DFT results

According to r2SCAN meta-GGA, Ir4Ti3Ba2O18 [P2_1/c, No. 14] has a Bader volume averaged over Ba sites of 22.5 Å3, a Bader volume averaged over Ti sites of 7.0 Å3, a Bader volume averaged over Ir sites of 11.2 Å3 and a Bader volume averaged over O sites of 12.0 Å3.
At the r2SCAN meta-GGA level, Sn2GaAu7Sb2 [I4/mmm, No. 139] shows a main component V_zz of the EFG tensor at Ga of 3.43 ×10²¹ V/m², an EFG asymmetry (Ga) of 0.00, a magnitude of e²qQ/h at the Ga site of 14.2 MHz, a highest nuclear quadrupole resonance frequency of gallium of 7.09 MHz, a main component V_zz of the EFG tensor at Sn of -16.2 ×10²¹ V/m² and an EFG asymmetry (Sn) of 0.00.
At the r2SCAN + spin-orbit coupling level, Ba3Lu2O5Se [P4/mmm] shows a VB spin splitting of 0.00 meV, a valence-band spin-splitting coefficient α of 0.00 eV Å, a magnitude of the conduction-band spin splitting of 0.00 meV and a spin-splitting parameter α of the conduction band of 0.00 eV Å.
At the r2SCAN+rVV10 level, amorphous Ga0.26Ge0.12Se0.62 (remark: a learned potential made the glass) shows a mass density ρ_m of 4.55 g cm⁻³.
At the r2SCAN+rVV10 level, OsBr2Cl8 [C2/m, No. 12] shows a plasma frequency of 0.61 eV, a root mean square (RMS) electron velocity on the Fermi surface of 1.42 ×10⁵ m/s, a bulk resistivity × electron mean free path of 235 ×10⁻¹⁶ Ω m², a minimum plasma energy ħω_p of 0.13 eV, a maximum plasma frequency of 0.96 eV and a product of bulk resistivity and mean free path (ρ_0λ) along the optimal axis of 104 ×10⁻¹⁶ Ω m².
According to GGA-PBEsol, Cu4CdHgBr8 [Amm2] has an E_form of -0.53 eV atom⁻¹.
At the r2SCAN+rVV10 level, ThCdRb2S4 [P2/m, No. 10] shows an E_form of -1.62 eV atom⁻¹.
According to r2SCAN meta-GGA, Cu3Sr2Si5 [Ibam, No. 72] has an abs. cross section per particle volume (small sphere in water, 400–700 nm) of 14 μm²/μm³ and an abs. cross section per particle volume (small sphere in water, 700–1350 nm) of 6.9 μm²/μm³.
At the r2SCAN meta-GGA level, PtCo [P4/nmm, No. 129] shows a volume per atom of 13.2 Å³ per atom. In experiments on PtCo (P4/mmm), the volume is 13.34 Å³/atom (diffraction).
At the HSE06 hybrid DFT level, the Sn–Ca complex (SnHf–CaHf) in monoclinic hafnium oxide (remark: the host may rearrange around Ca_Hf–Sn_Hf(0); shallow levels aren't counted) shows a highest stable charge state of 0 e.
At the r2SCAN+rVV10 level, GeTeSe [C2/m] (at 600 K) shows a cubic anharmonic force as a percentage of the harmonic force at classical thermal displacements of 28, a percentage contribution of four-phonon processes to the scattering of heat-carrying phonons of 20 and a coherence contribution to lattice thermal conductivity in percent of 11.
At the HSE06 hybrid DFT level, Nb on Hf's site in amorphous Hf2Si2O5N2 (mean over sites) (remark: this method missed its lab check in oxides; a learned potential made the glass) shows a vertical charge transition level above the VBM, charge +1 to 0 of 3.80 eV, an unrelaxed charge transition level, energy below E_CBM, +1 → 0 in the +1 geometry of 0.62 eV, a vertical charge transition level above the VBM, charge 0 to +1 of 1.82 eV, an unrelaxed charge transition level, energy below E_CBM, 0 → +1 in the 0 geometry of 2.57 eV, a vertical charge transition level above the VBM, charge -1 to 0 of 2.50 eV and an unrelaxed charge transition level, energy below E_CBM, -1 → 0 in the -1 geometry of 1.93 eV.
According to r2SCAN meta-GGA, Ga2MgF6 [C2/c, No. 15] has an elastic shear modulus of 20.6 GPa, a modulus of elasticity of 50.5 GPa, a Poisson's ratio ν of 0.22, a crystallographic density D_x of 3.47 g cm⁻³, a bulk modulus B of 23.4 GPa and a universal anisotropy index A^U of 2.2.
At the r2SCAN with HSE06 band edges level, zinc-blende gallium phosphide shows a p-type doping limit above the VBM of -0.82 eV and an n-type doping limit (E_CBM − E_F) of -0.14 eV.
At the PET-OMAD-S (machine-learned potential) level, magnesium orthosilicate [P-3m1, No. 164] (uniaxial [1-100] strain of -0.75%) shows a volume per atom of 10.5 Å³ per atom. As measured, unstrained Mg2SiO4 (Pnma) has a volume of 10.34 Å³/atom (diffraction).
According to r2SCAN+rVV10, the (101) surface of PbSiP2 [I-42d, No. 122] (remark: perhaps lowered by a distortion) has a surface energy γ of 0.66 J m⁻².
According to DFT-LDA, PtZr [Pmma, No. 51] has a computed energy band gap of 0.00 eV. Experimentally, PtZr (A3) has a band gap of 0 eV (a metal, no gap).
At the r2SCAN meta-GGA level, ZnCu4Ti [F-43m, No. 216] shows an abs. cross section per particle volume (small sphere in water, 400–700 nm) of 14 μm²/μm³ and an abs. cross section per particle volume (small sphere in water, 700–1350 nm) of 3.8 μm²/μm³.
At the rev-vdW-DF2 level, tetragonal dimolybdenum nitride shows a shear modulus (isotropic average) of 99.2 GPa, an isotropic Young's modulus of 269 GPa, an isotropic Poisson's ratio of 0.355, a single-crystal elastic constant C11 of 568 GPa, a single-crystal elastic constant C12 of 150 GPa and a single-crystal elastic constant C13 of 241 GPa. Experiment gives Mo2N (fcc, Fm-3m) a Young's modulus of 401 GPa (film, nanoindentation).
At the HSE06 hybrid DFT level, NbZn2Ag [P4/mmm] shows a softest optical mode frequency at q = 0 (negative if unstable) of 93.21 cm-1.
According to r2SCAN+rVV10, InLaSr2O [P4/mmm, No. 123] has an interband part of Im ε(ω) at a photon energy of 3 eV of 7.2 and an interband part of Im ε(ω) at a photon energy of 5 eV of 5.0.
According to r2SCAN+U, orthorhombic La4310 [Cmce, No. 64] has an E_form of -2.72 eV atom⁻¹.
At the r2SCAN meta-GGA level, AgCa2TeO6 [P1, No. 1] shows an electron occupation of the 4d subshell per silver atom of 9.4, a VBM-referenced center of mass of the occupied Ag 4d partial DOS of -2.97 eV, an electron occupation of the 5s subshell per tellurium atom of 0.7, a VBM-referenced center of mass of the occupied Te 5s partial DOS of -9.54 eV, an electron occupation of the 5p subshell per tellurium atom of 1.2 and a VBM-referenced center of mass of the occupied Te 5p partial DOS of -5.56 eV.
According to HSE06 hybrid DFT, Th3As4 [I-43d, No. 220] has a computed smallest direct gap of 0.74 eV, a computed band gap with SOC of 0.43 eV and a computed lowest direct bandgap including spin-orbit interaction of 0.65 eV. In experiments on it, the band gap is 0.43 eV (experimental value quoted from the Gmelin handbook) and the band gap is 0.39 eV (experimental value quoted from Schoenes et al.).